Computed values

* hexagonal HoB2 (P6/mmm, hexagonal): HSE06+D3 cell parameter a 3.237 Å, c lattice constant 3.776 Å [experiment: a = 3.279, c = 3.811 Å (AlB2 type, X-ray powder diffraction)]
* monoclinic TcSn5Cd5Ag12SiTe12Se12 (C2, monoclinic): r2SCAN+rVV10 total magnetic moment per atom 0.00 μB/atom
* alpha-SnSe (Pnma): HSE06+D3, Reuss's bound, as under hydrostatic pressure K_0 40 GPa [experiment: bulk modulus = 31.1 GPa (alpha-SnSe, GeS type, orthorhombic Pnma, synchrotron powder XRD in DAC)]
* trigonal TiMn2O6 (P-31m, trigonal): r2SCAN+U bulk modulus divided by modulus of rigidity 1.76, longitudinal wave velocity 9.31 km/s, speed of sound (transverse waves) 5.29 km/s, average speed of sound 5.88 km/s, Debye characteristic temperature 827 K, κ_L,min 2.5 W m-1 K-1